First-principles data

When SnFeMn2 (alloy, P63/mmc) is measured, the saturation moment per atom is 1.045 μB (5 K, neutron powder diffraction). According to BLYP, SnFeMn2 (F-43m) has a magnetic moment of 1.99 μB/atom.
According to r²SCAN, SnPt4Sr2As3 (P-4m2) has a mean Sr Bader volume of 18.0 Å³, a mean Pt Bader volume of 23.7 Å³, a mean Sn Bader volume of 19.7 Å³ and a mean As Bader volume of 19.0 Å³.
At the r2SCAN+rVV10 level, cubic BaSnO3 (110)/cubic CdS (110) shows a W_sep of 1.32 J/m2, a shortest interatomic distance across the interface of 2.45 angstrom and a dipole-induced potential shift at the interface of -0.577 eV.
According to r²SCAN, GaIn2Pd8 (Immm) has an absorption cross section per particle volume (C_abs/V) for a small sphere immersed in water, 400 to 700 nm of 21 μm²/μm³ and an absorption cross section per particle volume (C_abs/V) for a small sphere immersed in water, 700 to 1350 nm of 4.8 μm²/μm³.
At the r2SCAN with HSE06 band edges level, a La-on-Ag antisite defect (LaAg) in AgLa3SiS7 (P63) (in the growth that favours it most) (remark: further charges may be stable) shows a formation energy for E_F in the middle of the band gap of 1.62 eV.
At the WC level, a Mg atom occupying an In lattice site (MgIn) in AlInZnZr (Pmmm) (1 in 8) shows an electronic density of states near the Fermi level (within about 0.4 eV) of 0.285 states/eV per atom.
At the r²SCAN level, Ti2PbCaO6 (Amm2) shows a calculated density of 5.72 g cm⁻³, a signed distance to the hull of all other phases (positive above) of 13 meV per atom and an E_coh per atom of 6.11 eV per atom.
At the r²SCAN level, MoBaN3 (C2/m) shows an energy separation between the two highest valence bands of 0.79 eV.
According to r²SCAN, Co2La2Br (P-6m2) has a number of 5d electrons per lanthanum atom in filled states of 2.2, an E_F-referenced center of mass of the occupied La 5d partial DOS of -2.23 eV, a number of 4f electrons per lanthanum atom in filled states of 0.2, an E_F-referenced center of mass of the occupied La 4f partial DOS of -2.03 eV, a number of 3d electrons per cobalt atom in filled states of 7.7 and an E_F-referenced center of mass of the occupied Co 3d partial DOS of -2.62 eV.
According to r²SCAN, Zn2CuNi3 (P4/mmm) has a mean Ni Bader volume of 11.7 Å³, a mean Cu Bader volume of 11.0 Å³ and a mean Zn Bader volume of 11.0 Å³.
According to r2SCAN with HSE06 band edges, a Na-on-Li antisite defect (NaLi) in Li3NaSiO4 (I41/a) (site 16f at 0.03 0.09 0.56, in the growth that favours it most) has a formation energy for E_F in the middle of the band gap of 0.37 eV.
At the optPBE-vdW level, Cu2KRbSe2 (P-3m1) shows a V/N of 26.1 Å³/atom.
According to r²SCAN, Al2NiFe (P4/mmm) has an iron electric field gradient (V_zz) of 2.55 ×10²¹ V/m², a quadrupole asymmetry parameter for iron of 0.00, a nickel electric field gradient (V_zz) of -1.78 ×10²¹ V/m², a quadrupole asymmetry parameter for nickel of 0.00, a magnitude of e²qQ/h at the Ni site of 6.99 MHz and a highest Ni NQR frequency of 3.49 MHz.
According to HSE, BeMgSi2As4 (I-4) (-3% biaxial strain in the (001) plane) has an out-of-plane strain normal to (001) of 2.740 %.
According to r2SCAN with HSE06 band edges, a C atom occupying a N lattice site (CN) in Li8N2Se (I41md) has a PL FWHM (300 K, hole capture, initial charge -1) of 0.51 eV.
According to r²SCAN, the (1 0 0) surface plane of AgYSb2 (P4/nmm) (AgYSb2-terminated, with AgYSb2 beneath) has a work function Φ of 4.25 eV.